[r2SCAN shifted to the HSE06 gap] RhTaO4 (space group I41md): refractive index at 589 nm (E ⊥ c) = 2.63, real part of the refractive index for E ∥ c at 589 nm = 2.70
[r2SCAN shifted to the HSE06 gap] Y2Ge2O7 (space group P43212): refractive index at 589 nm (E ⊥ c) = 1.84, real part of the refractive index for E ∥ c at 589 nm = 1.82; vs observed: refractive index = 1.84
[r2SCAN+rVV10 shifted to the HSE06 gap] C2H18MgN2O12S2 (space group P-1): index of refraction at 589 nm along a principal axis tilted 22° from b = 1.53, real part of the refractive index at 589 nm with the electric field 48° off the a axis = 1.55, refractive index n for 589 nm light polarised at 38° to the c axis = 1.56
[r2SCAN shifted to the HSE06 gap+SOC] WS2 (tungsten disulphide) (space group P-6m2, #187): refractive index at 589 nm (E ⊥ c) = 4.17, real part of the refractive index for E ∥ c at 589 nm = 2.75; vs observed: WS2 (P63/mmc): refractive index = 3.75 (at 1550 nm, in the basal plane, spectroscopic ellipsometry); WS2 (layered, uniaxial, P63/mmc): refractive index = 2.44 (at 1550 nm, along c, spectroscopic ellipsometry)
[r2SCAN shifted to the HSE06 gap] RbLiNp2S4 (space group Cmcm, #63): n (E ∥ a, λ = 589 nm) = 2.74, real part of the refractive index for E ∥ b at 589 nm = 2.63, real part of the refractive index for E ∥ c at 589 nm = 2.61
[r2SCAN+rVV10 shifted to the HSE06 gap] BaPbSn2Se4 (space group P2/m, #10): real part of the refractive index at 589 nm with the electric field 54° off the a axis = 4.54, real part of the refractive index for E ∥ b at 589 nm = 4.59, refractive index n for 589 nm light polarised at 35° to the c axis = 4.98
[r2SCAN shifted to the HSE06 gap+SOC] TlInF2 (space group P4mm, #99): refractive index at 589 nm (E ⊥ c) = 3.20, real part of the refractive index for E ∥ c at 589 nm = 2.52
[r2SCAN+rVV10 shifted to the HSE06 gap] K3Na3ScBr8 (space group R-3m, #166): refractive index at 589 nm (E ⊥ c) = 1.68, real part of the refractive index for E ∥ c at 589 nm = 1.70
[r2SCAN shifted to the HSE06 gap+SOC] PbICl (lead chloroiodide) (space group Pnma, #62): n (E ∥ a, λ = 589 nm) = 2.95, real part of the refractive index for E ∥ b at 589 nm = 3.05, real part of the refractive index for E ∥ c at 589 nm = 2.89
[r2SCAN+U shifted to the HSE06 gap] NiGaCrO4 (space group Imma, #74): n (E ∥ a, λ = 589 nm) = 2.04, real part of the refractive index for E ∥ b at 589 nm = 2.07, real part of the refractive index for E ∥ c at 589 nm = 2.08
[r2SCAN+rVV10 shifted to the HSE06 gap] Cs6K3AlSb4 (space group P63/mmc, #194): refractive index at 589 nm (E ⊥ c) = 3.48, real part of the refractive index for E ∥ c at 589 nm = 2.74
[r2SCAN+U+rVV10 shifted to the HSE06 gap] Cs2CdCrCl6 (space group I4/mmm, #139): refractive index at 589 nm (E ⊥ c) = 1.85, real part of the refractive index for E ∥ c at 589 nm = 2.05
[r2SCAN shifted to the HSE06 gap] Zn3FeCr8Se16 (space group R3m, #160): refractive index at 589 nm (E ⊥ c) = 3.32, real part of the refractive index for E ∥ c at 589 nm = 3.33
[r2SCAN+rVV10 shifted to the HSE06 gap] NaC3H2O3N3·H2O (space group P-1, #2): real part of the refractive index at 589 nm with the electric field 28° off the a axis = 1.43, index of refraction at 589 nm along a principal axis tilted 15° from b = 1.75, refractive index n for 589 nm light polarised at 19° to the c axis = 1.83
[r2SCAN shifted to the HSE06 gap+SOC] FrKAt2 (space group R-3m): refractive index at 589 nm (E ⊥ c) = 1.92, real part of the refractive index for E ∥ c at 589 nm = 1.94
[r2SCAN+rVV10 shifted to the HSE06 gap] Ag2CdSiTeSe3 (space group Cm, #8): real part of the refractive index for E ∥ b at 589 nm = 2.87, real part of the refractive index at 589 nm with the electric field 7° off the a axis = 2.99, refractive index (589 nm, nearly ⊥ ab plane) = 3.11
[r2SCAN+rVV10 shifted to the HSE06 gap] BaHgS2 (space group Pmc21): n (E ∥ a, λ = 589 nm) = 2.98, real part of the refractive index for E ∥ b at 589 nm = 2.79, real part of the refractive index for E ∥ c at 589 nm = 2.86
[r2SCAN+rVV10 shifted to the HSE06 gap] RbHgSbSe3 (space group P21/c, #14): 589 nm index of refraction with vibration direction approximately normal to (100) = 2.79, refractive index n for 589 nm light polarised at 4° to the c axis = 3.07, real part of the refractive index for E ∥ b at 589 nm = 3.24
[r2SCAN+U+rVV10 shifted to the HSE06 gap] TlNiVBr6 (space group C2, #5): real part of the refractive index at 589 nm with the electric field 38° off the a axis = 2.20, real part of the refractive index for E ∥ b at 589 nm = 2.25, refractive index n for 589 nm light polarised at 39° to the c axis = 2.34
[r2SCAN shifted to the HSE06 gap] La2YCuS5 (space group Pnma, #62): n (E ∥ a, λ = 589 nm) = 2.84, real part of the refractive index for E ∥ b at 589 nm = 2.90, real part of the refractive index for E ∥ c at 589 nm = 2.88
[r2SCAN+U+rVV10 shifted to the HSE06 gap] CsPb2CrBr8 (space group P-1, #2): index of refraction at 589 nm for light polarized almost perpendicular to the ac-plane = 2.13, 589 nm index of refraction with vibration direction approximately normal to (100) = 2.17, refractive index n for 589 nm light polarised at 9° to the c axis = 2.23
[r2SCAN+U+rVV10 shifted to the HSE06 gap] Rb2CoBr2F2 (space group C2/m, #12): real part of the refractive index at 589 nm with the electric field 17° off the a axis = 1.64, refractive index n for 589 nm light polarised at 14° to the c axis = 1.70, real part of the refractive index for E ∥ b at 589 nm = 1.72
[r2SCAN shifted to the HSE06 gap] CaBi2O5 (space group P21/c): refractive index along a* (λ = 589 nm) = 2.08, real part of the refractive index for E ∥ c at 589 nm = 2.32, real part of the refractive index for E ∥ b at 589 nm = 2.95
[r2SCAN+rVV10 shifted to the HSE06 gap] C14H8Mn2MoN12 (space group P-1, #2): index of refraction at 589 nm along a principal axis tilted 20° from b = 1.74, refractive index n for 589 nm light polarised at 14° to the c axis = 1.84, real part of the refractive index at 589 nm with the electric field 32° off the a axis = 1.87
[r2SCAN+U shifted to the HSE06 gap] Ca2U2O7 (space group P-1): refractive index n for 589 nm light polarised at 31° to the c axis = 1.97, index of refraction at 589 nm along a principal axis tilted 31° from b = 1.98, refractive index along a* (λ = 589 nm) = 2.11
[r2SCAN+rVV10 shifted to the HSE06 gap] LiC5H3O2N4·2H2O (space group P1): real part of the refractive index at 589 nm with the electric field 44° off the a axis = 1.46, refractive index n for 589 nm light polarised at 22° to the c axis = 1.88, index of refraction at 589 nm along a principal axis tilted 36° from b = 1.94
[r2SCAN+rVV10 shifted to the HSE06 gap] Na2AgBr3 (space group Immm, #71): n (E ∥ a, λ = 589 nm) = 1.88, real part of the refractive index for E ∥ b at 589 nm = 1.91, real part of the refractive index for E ∥ c at 589 nm = 1.87
[r2SCAN shifted to the HSE06 gap] NaLi2YBi2 (space group P-3m1, #164): refractive index at 589 nm (E ⊥ c) = 4.55, real part of the refractive index for E ∥ c at 589 nm = 3.85
[r2SCAN+rVV10 shifted to the HSE06 gap] NaB(OH)4 (sodium tetrahydroxoborate) (space group P21/c, #14): refractive index n for 589 nm light polarised at 31° to the c axis = 1.47, real part of the refractive index at 589 nm with the electric field 54° off the a axis = 1.49, real part of the refractive index for E ∥ b at 589 nm = 1.50; vs observed: NaB(OH)4 (P-1): refractive index = 1.484 (at 589 nm, greatest principal value)
[r2SCAN+rVV10 shifted to the HSE06 gap] Tl3RuCl7 (space group Cm, #8): refractive index n for 589 nm light polarised at 4° to the c axis = 3.38, 589 nm index of refraction with vibration direction approximately normal to (100) = 2.19, real part of the refractive index for E ∥ b at 589 nm = 2.66
[r2SCAN shifted to the HSE06 gap+SOC] UO2(HSO4)2 (space group P21/c, #14): refractive index (589 nm, nearly ⊥ ab plane) = 1.60, real part of the refractive index for E ∥ b at 589 nm = 1.63, real part of the refractive index at 589 nm with the electric field 3° off the a axis = 1.66
[r2SCAN shifted to the HSE06 gap+SOC] BaYbI4 (space group P2/m): refractive index along a* (λ = 589 nm) = 1.88, real part of the refractive index for E ∥ b at 589 nm = 2.05, real part of the refractive index for E ∥ c at 589 nm = 2.08